| Formula | Symmetry | System | Functional | Result | measured |
|---|---|---|---|---|---|
| elpasolite Cs2KLuF6 | - | - | PBE | density 4.54 g/cm³; energy above competing phases -36 meV/atom; cohesive energy 4.66 eV/atom | - |
| orthorhombic Rb$_2$Pt$_3$S$_4$ (rubidium platinum sulfide) | Fmmm | - | r²SCAN | density 6.42 g/cm³; energy above competing phases -4 meV/atom; cohesive energy 4.23 eV/atom | - |
| PbSb2Te4 | R-3m | - | HSE06 | calculated band gap 0.41 eV | - |
| CdZn3O4 | Pm | -3% biaxial strain in the (001) plane | HSE06 | calculated band gap 1.86 eV | CdZn3O4 (alloy, P63mc): band gap = 2.46 eV (film, near-band-edge luminescence) |
| orthorhombic TlAgS (thallium silver sulfide) | Pnma | - | r²SCAN | density 7.84 g/cm³; cohesive energy 2.92 eV/atom | - |
| orthorhombic AgCaO$_2$ (silver calcium oxide) | Cmme | - | r2SCAN+rVV10 | least plasma energy over polarisations 1.34 eV | - |
| monoclinic Li$_4$CuCl$_5$ (lithium copper chloride) | C2/c | - | HSE06 | calculated band gap 3.46 eV | - |
| tetragonal HgB$_2$S$_4$ | I$\bar{4}$ | compare: mixture | RPBE against the same mixture | energy in RPBE above the mixture of its competing phases 172 meV per atom | - |
| AgTaO3 | R-3c | temperature: 300 | Boltzmann equation in PET-OMAD, on a structure that the potential relaxed and DFT didn't | share of the lattice thermal conductivity that is tunnelling between modes at 300 K by the Boltzmann equation in a learned potential 15 %; share of the heat-carrying phonons' scattering that is by four-phonon collisions at 300 K by the Boltzmann equation in a learned potential 18 %; free path beyond which half of the heat is carried at 300 K by the Boltzmann equation in a learned potential 5.2 nm | - |
| C | Fd-3m | at 16 GPa | PET-OMat-S (machine-learned potential) | volume 5.5 Å³ per atom | C (Fd-3m) at ambient pressure: volume = 5.67 Å³/atom (283 K, diffraction) |
| tetragonal Ni-Ag-Cu compound NiAgCu$_2$(100) slab | I$\bar{4}$m2 | t$_{film}$ = 7.4 Å | LDA | density of states within about 0.2 eV of the Fermi level 0.633 states/eV per atom | - |
| HfTi2B4 | Immm | - | PET-OMAD | rise of pressure for each kelvin at fixed volume and 300 K by a learned potential 4.25 MPa/K | - |
| hexagonal LiZnGe (lithium zinc germanide) | P6$_3$mc | - | r²SCAN | energy of formation -0.20 eV per atom | - |
| tetragonal NiAlSi$_2$P$_4$ | I$\bar{4}$2m | - | a learned potential, at 300 K with vibrations, on a structure that the potential relaxed and DFT didn't | volume at 300 K with vibrations by a learned potential 17.94 Å³ per atom | - |
| cubic Hf-Re compound HfRe(110) slab | Pm$\bar{3}$m | - | PBE | surface energy 2.51 J/m² | - |
| hexagonal Zr-Sn compound Zr$_3$Sn | P6$_3$/mmc | - | r²SCAN | energy of formation -0.39 eV per atom | - |
| orthorhombic KCrCl$_3$ (potassium chromium chloride) | Pnma | - | r2SCAN+rVV10 | density 2.81 g/cm³; energy above competing phases -10 meV/atom; cohesive energy 3.54 eV/atom; states at Fermi level 0.17 per eV per atom | - |
| cubic potassium hexafluorocobaltate(III) (K$_3$CoF$_6$) | Fm$\bar{3}$m | - | r2SCAN+U | calculated least direct gap 3.95 eV | - |
| Re2AlSi2 | I4/mmm | - | PBE | net moment 0.00 μB per atom | - |
| NaCl-type barium selenide | - | - | PBEsol | volume 35.3 Å³ per atom | volume = 35.94 Å³/atom (diffraction) |
| cubic Ta-Cr-Os compound Ta$_2$CrOs | Fm$\bar{3}$m | - | r²SCAN | shear modulus 129 GPa; Young's modulus 335 GPa | - |
| cubic Ba$_2$CrOsO$_6$ (barium chromium osmium oxide) | Fm$\bar{3}$m | - | r2SCAN+U | density 8.00 g/cm³ | - |
| tetragonal beryllium phosphide (Be$_3$P$_2$) | P4$_2$/nmc | - | diffusion Monte Carlo on cohesion (with LDA's fixed nodes) | cohesive energy by diffusion Monte Carlo 3.69 eV per atom | - |
| LaGdSb | I4/mmm | - | r²SCAN | density 7.26 g/cm³; energy above competing phases -35 meV/atom; cohesive energy 4.58 eV/atom; states at Fermi level 0.61 per eV per atom | - |